Simulation summary

C$_{13}$H$_{15}$BrO$_{3}$ (space group #4) / r²SCAN+rVV10 / electron density of states mass 6.7 m_e / effective density of conduction states at 300 K 4.4e+20 per cm³ / distance to the next conduction band 0.00 eV / hole mass 9.2 m_e / hole density of states mass 12 m_e / effective density of valence states at 300 K 1e+21 per cm³
KHg(OCN)$_{3}$ (space group #62) / r2SCAN meta-GGA / electron density of states mass 3.7 m_e / effective density of conduction states at 300 K 1.8e+20 per cm³ / distance to the next conduction band 0.00 eV / hole mass 5.1 m_e / hole density of states mass 9.8 m_e / effective density of valence states at 300 K 7.7e+20 per cm³
RbIn$_{2}$NpBr$_{6}$ (space group #146) / r²SCAN+rVV10 / electron density of states mass 18 m_e / effective density of conduction states at 300 K 1.9e+21 per cm³ / distance to the next conduction band of its spin 0.09 eV / distance to the conduction bottom of the other spin 0.64 eV / hole density of states mass 15 m_e / effective density of valence states at 300 K 1.4e+21 per cm³
Cs$_{4}$CeO$_{4}$ (space group #12) / r²SCAN+rVV10 / electron density of states mass 11 m_e / effective density of conduction states at 300 K 8.6e+20 per cm³ / distance to the next conduction band 0.07 eV / hole mass 3.1 m_e / hole density of states mass 6.8 m_e / effective density of valence states at 300 K 4.4e+20 per cm³
Pr2NiZrO6 (space group P21/c) / r²SCAN+U / electron density of states mass 5.0 m_e / effective density of conduction states at 300 K 2.8e+20 per cm³ / distance to the next conduction band of its spin 0.00 eV / hole mass 11 m_e / hole density of states mass 16 m_e / effective density of valence states at 300 K 1.6e+21 per cm³
Ca$_{4}$MnN$_{4}$ (space group #62) / r2SCAN meta-GGA / electron density of states mass 9.4 m_e / effective density of conduction states at 300 K 7.3e+20 per cm³ / distance to the next conduction band of its spin 0.00 eV / hole mass 7.7 m_e / hole density of states mass 5.8 m_e / effective density of valence states at 300 K 3.5e+20 per cm³
CsPbScI$_{6}$ (space group #149) / r²SCAN+rVV10 / electron density of states mass 19 m_e / effective density of conduction states at 300 K 2.1e+21 per cm³ / distance to the next conduction band 0.00 eV / hole mass 6.6 m_e / hole density of states mass 8.4 m_e / effective density of valence states at 300 K 6.1e+20 per cm³
NaCuPO$_{4}$ (space group #14) / r2SCAN meta-GGA / electron density of states mass 12 m_e / effective density of conduction states at 300 K 1.1e+21 per cm³ / distance to the next conduction band of its spin 0.23 eV / hole mass 3.6 m_e / hole density of states mass 3.4 m_e / effective density of valence states at 300 K 1.6e+20 per cm³
K$_{2}$LaPmTe$_{4}$ (space group #10) / r²SCAN+rVV10 / electron density of states mass 0.92 m_e / effective density of conduction states at 300 K 2.2e+19 per cm³ / distance to the next conduction band 0.03 eV / hole mass 0.66 m_e / hole density of states mass 1.1 m_e / effective density of valence states at 300 K 3.1e+19 per cm³
Cd$_{2}$MnNpO$_{6}$ (space group #148) / r²SCAN+U / electron density of states mass 2.1 m_e / effective density of conduction states at 300 K 7.4e+19 per cm³ / distance to the next conduction band of its spin 0.27 eV / distance to the conduction bottom of the other spin 0.43 eV / hole mass 1.4 m_e / hole density of states mass 2.0 m_e
r-BS (space group #166) / r²SCAN+rVV10 / electron density of states mass 2.8 m_e / effective density of conduction states at 300 K 1.2e+20 per cm³ / distance to the next conduction band 0.48 eV / hole mass 0.60 m_e / hole density of states mass 0.93 m_e / effective density of valence states at 300 K 2.2e+19 per cm³ [measured: hole mass = 0.93 m_e (in the basal plane, 295 K, micro-ARPES)]
Zn2TiO4 (space group C2) / r2SCAN meta-GGA / electron density of states mass 1.8 m_e / effective density of conduction states at 300 K 5.9e+19 per cm³ / distance to the next conduction band 0.19 eV / hole mass 5.2 m_e / hole density of states mass 4.4 m_e / effective density of valence states at 300 K 2.3e+20 per cm³
ordered Cd$_{0.125}$Zn$_{0.875}$Se (space group #216) / r2SCAN meta-GGA / electron density of states mass 0.13 m_e / effective density of conduction states at 300 K 1.1e+18 per cm³ / distance to the next conduction band 1.18 eV / hole mass 0.71 m_e / hole density of states mass 2.2 m_e / effective density of valence states at 300 K 8e+19 per cm³
Tl$_{3}$AsO$_{4}$ (space group #173) / r2SCAN meta-GGA / electron density of states mass 0.41 m_e / effective density of conduction states at 300 K 6.5e+18 per cm³ / distance to the next conduction band 0.66 eV / hole mass 1.8 m_e / hole density of states mass 5.0 m_e / effective density of valence states at 300 K 2.8e+20 per cm³
In2O(AsO4) (space group P-1) / r2SCAN meta-GGA / electron density of states mass 1.0 m_e / effective density of conduction states at 300 K 2.6e+19 per cm³ / distance to the next conduction band 1.79 eV / hole mass 3.0 m_e / hole density of states mass 6.1 m_e / effective density of valence states at 300 K 3.7e+20 per cm³
C$_{18}$H$_{12}$N$_{2}$NiS$_{2}$ (space group #14) / r²SCAN+rVV10 / electron density of states mass 2.6 m_e / effective density of conduction states at 300 K 1.1e+20 per cm³ / distance to the next conduction band of its spin 0.00 eV / distance to the conduction bottom of the other spin 0.28 eV / hole mass 1.5 m_e / hole density of states mass 1.3 m_e
NpBr$_{2}$Cl$_{2}$ (space group #65) / r²SCAN+rVV10 / electron density of states mass 11 m_e / effective density of conduction states at 300 K 9.7e+20 per cm³ / distance to the next conduction band of its spin 0.09 eV / hole mass 4.4 m_e / hole density of states mass 5.4 m_e / effective density of valence states at 300 K 3.1e+20 per cm³
C$_{12}$H$_{4}$Cl$_{8}$CrN$_{2}$ (space group #15) / r²SCAN+rVV10 / electron density of states mass 5.4 m_e / effective density of conduction states at 300 K 3.2e+20 per cm³ / distance to the next conduction band 0.00 eV / hole mass 6.6 m_e / hole density of states mass 6.3 m_e / effective density of valence states at 300 K 4e+20 per cm³
Na3In2RhO6 (space group C2/m) / r2SCAN meta-GGA / electron density of states mass 0.40 m_e / effective density of conduction states at 300 K 6.3e+18 per cm³ / distance to the next conduction band 0.78 eV / hole mass 5.8 m_e / hole density of states mass 13 m_e / effective density of valence states at 300 K 1.1e+21 per cm³
ordered BaTe$_{0.5}$S$_{0.5}$ (space group #166) / r²SCAN+rVV10 / electron density of states mass 1.0 m_e / effective density of conduction states at 300 K 2.6e+19 per cm³ / distance to the next conduction band 2.57 eV / hole mass 0.83 m_e / hole density of states mass 1.4 m_e / effective density of valence states at 300 K 4.3e+19 per cm³
Fr$_{2}$SiF$_{6}$ (space group #225) / r2SCAN meta-GGA / electron density of states mass 0.46 m_e / effective density of conduction states at 300 K 7.9e+18 per cm³ / distance to the next conduction band 1.94 eV / distance to the next valence band 0.00 eV
BaGeAs2 (space group I-42d) / r²SCAN+rVV10 / electron density of states mass 0.87 m_e / effective density of conduction states at 300 K 2e+19 per cm³ / distance to the next conduction band 0.61 eV / hole mass 0.30 m_e / hole density of states mass 0.33 m_e / effective density of valence states at 300 K 4.8e+18 per cm³
MgBe$_{2}$H$_{6}$ (space group #72) / r2SCAN meta-GGA / electron density of states mass 0.62 m_e / effective density of conduction states at 300 K 1.2e+19 per cm³ / distance to the next conduction band 0.71 eV / hole mass 1.4 m_e / hole density of states mass 3.4 m_e / effective density of valence states at 300 K 1.6e+20 per cm³
Rb$_{4}$(O$_{2}$)Br$_{3}$ (space group #15) / r²SCAN+rVV10 / electron density of states mass 16 m_e / effective density of conduction states at 300 K 1.6e+21 per cm³ / distance to the next conduction band of its spin 0.00 eV / distance to the conduction bottom of the other spin 2.07 eV / hole density of states mass 11 m_e / effective density of valence states at 300 K 9.6e+20 per cm³
C$_{6}$H$_{16}$Cl$_{4}$MnN$_{2}$ (space group #11) / r²SCAN+rVV10 / electron density of states mass 26 m_e / effective density of conduction states at 300 K 3.3e+21 per cm³ / distance to the next conduction band of its spin 0.00 eV / hole density of states mass 16 m_e / effective density of valence states at 300 K 1.6e+21 per cm³ / distance to the next valence band of its spin 0.00 eV
Ag$_{2}$MnSnS$_{4}$ (space group #121) / r2SCAN meta-GGA / electron density of states mass 0.24 m_e / effective density of conduction states at 300 K 3e+18 per cm³ / distance to the next conduction band of its spin 1.31 eV / hole mass 1.7 m_e / hole density of states mass 2.7 m_e / effective density of valence states at 300 K 1.1e+20 per cm³
C$_{7}$H$_{5}$N (space group #7) / r²SCAN+rVV10 / electron density of states mass 2.4 m_e / effective density of conduction states at 300 K 9.5e+19 per cm³ / distance to the next conduction band 0.10 eV / hole mass 13 m_e / hole density of states mass 14 m_e / effective density of valence states at 300 K 1.3e+21 per cm³
NaGeAs$_{3}$ (space group #11) / r²SCAN+rVV10 / electron density of states mass 0.31 m_e / effective density of conduction states at 300 K 4.4e+18 per cm³ / distance to the next conduction band 0.18 eV / hole mass 0.46 m_e / hole density of states mass 1.9 m_e / effective density of valence states at 300 K 6.5e+19 per cm³
SrMnO$_{3}$ (space group #186) / r²SCAN+U / electron density of states mass 3.3 m_e / effective density of conduction states at 300 K 1.5e+20 per cm³ / distance to the next conduction band of its spin 0.00 eV / hole mass 2.0 m_e / hole density of states mass 2.0 m_e / effective density of valence states at 300 K 7.1e+19 per cm³
YZr2F11 (space group Ibam) / r2SCAN meta-GGA / electron density of states mass 5.0 m_e / effective density of conduction states at 300 K 2.8e+20 per cm³ / distance to the next conduction band 0.06 eV / hole mass 9.5 m_e / hole density of states mass 9.9 m_e / effective density of valence states at 300 K 7.9e+20 per cm³
C$_{3}$H$_{14}$F$_{2}$N$_{2}$O$_{13}$S$_{2}$U$_{2}$ (space group #4) / r²SCAN+rVV10 / electron density of states mass 27 m_e / effective density of conduction states at 300 K 3.5e+21 per cm³ / distance to the next conduction band 0.00 eV / hole mass 24 m_e / hole mass within layers 16 m_e / hole density of states mass 9.6 m_e
RaIrF$_{6}$ (space group #148) / r2SCAN meta-GGA / electron density of states mass 17 m_e / effective density of conduction states at 300 K 1.8e+21 per cm³ / distance to the next conduction band of its spin 2.84 eV / distance to the conduction bottom of the other spin 2.55 eV / hole mass 20 m_e / hole density of states mass 17 m_e